With DFT (PBEsol), we obtain for Ag2SSe3SiZn (No. 8) (+1.2% (001) biaxial strain) a volume of 23.0 Å³ per atom.

When unstrained BaO3Ru (R-3m) is measured, the volume is 13.78 Å³/atom (diffraction). With r2SCAN meta-GGA, we obtain for 9R-BaO3Ru (No. 166) (+1% (0001) biaxial strain) a volume of 13.9 Å³ per atom.

Calculations on Al3Ni (No. 12) with PET-OMAD-S (machine-learned potential) yield a volume of 13.8 Å³ per atom.

Calculations on Y2Ru2Ga (Immm) with r2SCAN meta-GGA yield a volume of 20.0 Å³ per atom.

With r2SCAN meta-GGA, we obtain for AlAs3Ga4N2 (No. 160) (+2% strain applied along the [1-100] axis) a volume of 17.9 Å³ per atom.

Calculations on Se7Sn5 (No. 12) with r2SCAN+rVV10 yield a volume of 26.8 Å³ per atom.

Calculations on BaCuIr2 (No. 160) (-2.4% (0001) biaxial strain) with PET-OMat-S (machine-learned potential) yield a volume of 22.4 Å³ per atom.

With r2SCAN+U+rVV10, we obtain for Cs6VCl8 (Fm-3m) a volume of 40.8 Å³ per atom.

Calculations on B2Be2O5 (No. 5) with r2SCAN meta-GGA yield a volume of 7.1 Å³ per atom.

With DFT (PBEsol), we obtain for LaYbSe2S (Cmc21) (+2.25% uniaxial strain along [010]) a volume of 25.1 Å³ per atom.

In the lab, CO2 (Pa-3) at ambient pressure shows a volume of 14.82 Å³/atom (150 K, diffraction). Calculations on CO2 (No. 62) (external pressure of 1 GPa) with rVV10 yield a volume of 13.0 Å³ per atom.

Measurements on GePd (Pnma) at ambient pressure find a volume of 15.75 Å³/atom (diffraction). With DFT-LDA, we obtain for GePd (No. 198) (external pressure of 10 GPa) a volume of 14.3 Å³ per atom.

With rigid-ion Morse (force field), we obtain for Mg2ZrTiO6 (R3) a volume of 11.0 Å³ per atom.

Calculations on AgCd3Nb3Ta3 (No. 38) with optPBE-vdW yield a volume of 19.3 Å³ per atom.

Calculations on Mg3Se4Sn (No. 65) with DFT (PBEsol) yield a volume of 22.0 Å³ per atom.

Calculations on NiPdSi2 (No. 11) (external pressure of 6 GPa) with PET-OMAD-S (machine-learned potential) yield a volume of 12.8 Å³ per atom.

With EAM (force field), we obtain for Pt2Co5Ni3 (P3m1) (at 20 GPa) a volume of 10.7 Å³ per atom.

Calculations on AgAl2CuO4 (No. 166) (2/2 superlattice) with r2SCAN meta-GGA yield a volume of 10.5 Å³ per atom.

Calculations on AuHfZn4 (No. 191) (-2.4% strain applied along the [0001] axis) with DFT (PBEsol) yield a volume of 15.2 Å³ per atom.

With r2SCAN meta-GGA, we obtain for As2BeGe (No. 26) a volume of 19.8 Å³ per atom.

With Stillinger-Weber (force field), we obtain for HgS2Se2Zn3 (No. 6) (+1% strain applied along the [100] axis) a volume of 22.7 Å³ per atom.

Calculations on GeSSe3Sn (No. 11) (+3% (100) biaxial strain) with r2SCAN+D3(BJ) yield a volume of 24.6 Å³ per atom.

With PET-OMat-S (machine-learned potential), we obtain for double perovskite AlH6K2Li (external pressure of 1.5 GPa) a volume of 11.4 Å³ per atom.

With r2SCAN meta-GGA, we obtain for Ba5Bi3O11 (Amm2) a volume of 18.5 Å³ per atom.